{"compound": "Ge2 La1 Ta1 Ti1", "space_group": "I-4m2, No. 119", "method": "r2SCAN", "energy above hull [meV/atom]": 68, "cohesive energy [eV/atom]": 5.52, "states at Fermi level [per eV per atom]": 0.63, "unenhanced Sommerfeld coefficient [mJ/(mol K²)]": 7.45, "density [g/cm³]": 8.24, "formation energy with spin-orbit coupling [eV/atom]": -0.655}
{"compound": "Fe1 S2 Zr6", "space_group": "Pnnm, No. 58", "method": "r2SCAN", "energy above hull [meV/atom]": 13, "cohesive energy [eV/atom]": 5.82, "states at Fermi level [per eV per atom]": 0.71, "unenhanced Sommerfeld coefficient [mJ/(mol K²)]": 15.12, "density [g/cm³]": 6.43}
{"compound": "Ba3 Ga8 In3", "space_group": "Immm, No. 71", "method": "r2SCAN", "energy above hull [meV/atom]": 95, "cohesive energy [eV/atom]": 3.00, "states at Fermi level [per eV per atom]": 0.35, "unenhanced Sommerfeld coefficient [mJ/(mol K²)]": 11.6, "density [g/cm³]": 6.28}
{"compound": "K2Sc2Bi2Se", "space_group": "I4/mmm", "method": "r2SCAN+rVV10", "energy above hull [meV/atom]": 38, "cohesive energy [eV/atom]": 3.61, "states at Fermi level [per eV per atom]": 0.18, "unenhanced Sommerfeld coefficient [mJ/(mol K²)]": 3.01, "density [g/cm³]": 4.83, "formation energy with spin-orbit coupling [eV/atom]": -1.024}
{"compound": "Fe1 Nb2 P1", "space_group": "P21/m, No. 11", "method": "r2SCAN", "energy above hull [meV/atom]": 117, "cohesive energy [eV/atom]": 5.81, "states at Fermi level [per eV per atom]": 0.45, "unenhanced Sommerfeld coefficient [mJ/(mol K²)]": 4.20, "density [g/cm³]": 7.68}
{"compound": "Ca1 In1 Mg1 Pt1", "space_group": "Amm2, No. 38", "method": "r2SCAN", "energy above hull [meV/atom]": 13, "cohesive energy [eV/atom]": 3.75, "states at Fermi level [per eV per atom]": 0.36, "unenhanced Sommerfeld coefficient [mJ/(mol K²)]": 3.40, "density [g/cm³]": 6.92, "formation energy with spin-orbit coupling [eV/atom]": -0.766}
{"compound": "Au-doped Ni3Sn (Au on 9/18 Ni sites)", "method": "r2SCAN", "remark": "it fails the test of stability", "volume change on forming from the elements [%]": -8.68, "heat of formation [eV/atom]": -0.0364, "energy above competing phases [eV/atom]": 0.13}
{"compound": "IrAs3 (iridium triarsenide)", "space_group": "Im-3, No. 204", "method": "r2SCAN", "isochoric heat capacity (50 K) [J/(mol K)]": 18.0, "isochoric heat capacity (100 K) [J/(mol K)]": 53.2, "isochoric heat capacity (200 K) [J/(mol K)]": 83.2, "isochoric heat capacity (298 K) [J/(mol K)]": 91.6, "isochoric heat capacity (600 K) [J/(mol K)]": 97.6, "isochoric heat capacity (1000 K) [J/(mol K)]": 99.2}
{"compound": "Al1 Cr12 O48 Rh7", "space_group": "R3, No. 146", "method": "a learned potential, harmonic, at constant volume, without any electrons' part, on a structure that the potential relaxed and DFT didn't", "harmonic heat capacity at 298 K by a learned potential [J/(mol K)]": 1190}
{"compound": "TaAl", "space_group": "P-6m2", "method": "LDA", "entropy at 298.15 K [J/(mol K)]": 60.90}
{"compound": "Cu1 Ni2 Sc6", "space_group": "Immm, No. 71", "method": "r2SCAN", "energy above hull [meV/atom]": 29, "cohesive energy [eV/atom]": 4.42, "states at Fermi level [per eV per atom]": 1.11, "unenhanced Sommerfeld coefficient [mJ/(mol K²)]": 23.49, "density [g/cm³]": 4.35}
{"compound": "D019 Fe3Ga", "space_group": "P63/mmc", "system": "-0.8% uniaxial strain along [0001]", "method": "PBEsol+DMFT", "electronic heat capacity coefficient γ [mJ/(mol K²)]": 82.80}
{"compound": "ZrTiSn2Se2", "space_group": "P4mm", "method": "PBEsol+DMFT", "electronic heat capacity coefficient γ [mJ/(mol K²)]": 6.798}
{"compound": "Fe4 Ga4 Y3", "space_group": "I-43m, No. 217", "system": "(001) surface, 3.6 Å film", "method": "PBEsol+DMFT", "electronic heat capacity coefficient γ [mJ/(mol K²)]": 385.1}
{"compound": "Ba6 In8 Mg15", "space_group": "Fm-3m, No. 225", "method": "r2SCAN", "energy above hull [meV/atom]": 94, "cohesive energy [eV/atom]": 2.20, "states at Fermi level [per eV per atom]": 0.50, "unenhanced Sommerfeld coefficient [mJ/(mol K²)]": 34.2, "density [g/cm³]": 3.92}
{"compound": "Al1 Cr4 Se8", "space_group": "F-43m, No. 216", "method": "r2SCAN", "vibrational entropy (50 K) [J/(mol K)]": 48, "vibrational entropy (100 K) [J/(mol K)]": 147, "vibrational entropy (200 K) [J/(mol K)]": 316, "vibrational entropy (298 K) [J/(mol K)]": 432, "vibrational entropy (600 K) [J/(mol K)]": 650, "vibrational entropy (1000 K) [J/(mol K)]": 814}
{"compound": "Au1 Co1 In1", "space_group": "P3m1, No. 156", "system": "(11-20) surface, 4.4 Å film", "method": "PBEsol+DMFT", "electronic heat capacity coefficient γ [mJ/(mol K²)]": 45.30}
{"compound": "CaMn3O6", "space_group": "Cmc21", "method": "r2SCAN+U", "energy above hull [meV/atom]": 112, "states at Fermi level [per eV per atom]": 0.13, "unenhanced Sommerfeld coefficient [mJ/(mol K²)]": 3.1, "density [g/cm³]": 4.35}
{"compound": "SnSi3", "space_group": "P-3m1", "method": "PBEsol", "lowest optical phonon at the zone centre (negative if imaginary) [cm⁻¹]": 46.93, "mean linear thermal expansion coefficient at 300 K [10⁻⁶/K]": 2.596, "thermal expansion coefficient across the c axis at 300 K [10⁻⁶/K]": 2.239, "thermal expansion coefficient along the c axis at 300 K [10⁻⁶/K]": 3.310, "mean Grüneisen parameter at 300 K": 0.377, "heat capacity at constant pressure at 300 K [J/(mol K)]": 85.52}
{"compound": "V4PdGa3", "space_group": "P-4m2", "system": "double counting: fixed, bands: pbesol, kelvin: 600", "method": "PBEsol+DMFT at 600 K with a fixed double counting", "magnetic ions' share of the states at the poorer edge of the gap by DMFT, taken as 0 if there is no gap or a wide band sets it [%]": 0.00, "electronic heat capacity coefficient by DMFT [mJ/(mol K²)]": 27.2}
{"compound": "La2 Mg1 Zn2", "space_group": "Cmmm, No. 65", "method": "r2SCAN", "energy above hull [meV/atom]": 33, "cohesive energy [eV/atom]": 2.77, "states at Fermi level [per eV per atom]": 0.98, "unenhanced Sommerfeld coefficient [mJ/(mol K²)]": 11.55, "density [g/cm³]": 5.43}
{"compound": "Nb2Co3Ir3", "space_group": "Pm", "method": "r2SCAN", "energy above hull [meV/atom]": 14, "cohesive energy [eV/atom]": 6.43, "states at Fermi level [per eV per atom]": 0.47, "unenhanced Sommerfeld coefficient [mJ/(mol K²)]": 8.96, "density [g/cm³]": 14.22, "formation energy with spin-orbit coupling [eV/atom]": -0.381}
{"compound": "Bi3 In1 Se8 Sn2", "space_group": "C2/m, No. 12", "method": "r2SCAN+rVV10", "isochoric heat capacity (50 K) [J/(mol K)]": 181, "isochoric heat capacity (100 K) [J/(mol K)]": 283, "isochoric heat capacity (200 K) [J/(mol K)]": 330, "isochoric heat capacity (298 K) [J/(mol K)]": 340, "isochoric heat capacity (600 K) [J/(mol K)]": 347, "isochoric heat capacity (1000 K) [J/(mol K)]": 349}
{"compound": "Ag3 Ga1", "space_group": "P-6m2, No. 187", "method": "r2SCAN", "energy above hull [meV/atom]": 23, "cohesive energy [eV/atom]": 2.85, "states at Fermi level [per eV per atom]": 0.23, "unenhanced Sommerfeld coefficient [mJ/(mol K²)]": 2.20, "density [g/cm³]": 9.59}
{"compound": "Ba2 Ga1 Sc1 Se5", "space_group": "Cmc21, No. 36", "method": "r2SCAN+rVV10", "vibrational entropy (50 K) [J/(mol K)]": 50.4, "vibrational entropy (100 K) [J/(mol K)]": 139.5, "vibrational entropy (200 K) [J/(mol K)]": 270.0, "vibrational entropy (298 K) [J/(mol K)]": 353.7, "vibrational entropy (600 K) [J/(mol K)]": 507.6, "vibrational entropy (1000 K) [J/(mol K)]": 621.9}
{"compound": "Al2 Ru1", "space_group": "I4/mmm, No. 139", "method": "r2SCAN", "lowest optical phonon at the zone centre (negative if imaginary) [cm⁻¹]": 259.4, "mean linear thermal expansion coefficient at 300 K [10⁻⁶/K]": 7.543, "thermal expansion coefficient across the c axis at 300 K [10⁻⁶/K]": 6.321, "thermal expansion coefficient along the c axis at 300 K [10⁻⁶/K]": 9.989, "mean Grüneisen parameter at 300 K": 1.621, "heat capacity at constant pressure at 300 K [J/(mol K)]": 64.71, "experiment": "Al2 Ru1 (orthorhombic TiSi2 type, Fddd): heat capacity 62.01 J/(mol K) (ceramic, 300 K, laser flash)"}
{"compound": "Al1 Ba3 O9 Sb2", "space_group": "P-3m1, No. 164", "method": "r2SCAN", "energy above hull [meV/atom]": 55, "cohesive energy [eV/atom]": 5.20, "states at Fermi level [per eV per atom]": 0.06, "unenhanced Sommerfeld coefficient [mJ/(mol K²)]": 2.1, "density [g/cm³]": 6.78, "formation energy with spin-orbit coupling [eV/atom]": -2.507}
{"compound": "C1 Ga1 V3", "space_group": "Cmcm, No. 63", "method": "r2SCAN", "isochoric heat capacity (50 K) [J/(mol K)]": 13.0, "isochoric heat capacity (100 K) [J/(mol K)]": 46.0, "isochoric heat capacity (200 K) [J/(mol K)]": 84.0, "isochoric heat capacity (298 K) [J/(mol K)]": 100.5, "isochoric heat capacity (600 K) [J/(mol K)]": 117.5, "isochoric heat capacity (1000 K) [J/(mol K)]": 122.0}
{"compound": "LaPdAs2", "space_group": "Cmcm", "method": "r2SCAN", "energy above hull [meV/atom]": 65, "cohesive energy [eV/atom]": 4.50, "states at Fermi level [per eV per atom]": 0.40, "unenhanced Sommerfeld coefficient [mJ/(mol K²)]": 3.80, "density [g/cm³]": 7.56}
{"compound": "Al4 As1 P3", "space_group": "P-43m, No. 215", "method": "a learned potential, harmonic, on a structure that the potential relaxed and DFT didn't", "ratio of the lowest phonon gap's upper edge to its lower (1 if there is no gap) by a learned potential": 1.03, "zero-point energy by a learned potential [meV per atom]": 54.9, "vibrational entropy at 298 K by a learned potential [J/(mol K)]": 173.6}
{"compound": "Fe5 K7 S10", "space_group": "C2/c, No. 15", "method": "r2SCAN+rVV10", "isochoric heat capacity (50 K) [J/(mol K)]": 169, "isochoric heat capacity (100 K) [J/(mol K)]": 334, "isochoric heat capacity (200 K) [J/(mol K)]": 466, "isochoric heat capacity (298 K) [J/(mol K)]": 506, "isochoric heat capacity (600 K) [J/(mol K)]": 537, "isochoric heat capacity (1000 K) [J/(mol K)]": 546}
{"compound": "La2CoCrO6", "space_group": "P21/c", "method": "r2SCAN+U", "isochoric heat capacity (50 K) [J/(mol K)]": 28, "isochoric heat capacity (100 K) [J/(mol K)]": 79, "isochoric heat capacity (200 K) [J/(mol K)]": 157, "isochoric heat capacity (298 K) [J/(mol K)]": 196, "isochoric heat capacity (600 K) [J/(mol K)]": 234, "isochoric heat capacity (1000 K) [J/(mol K)]": 243}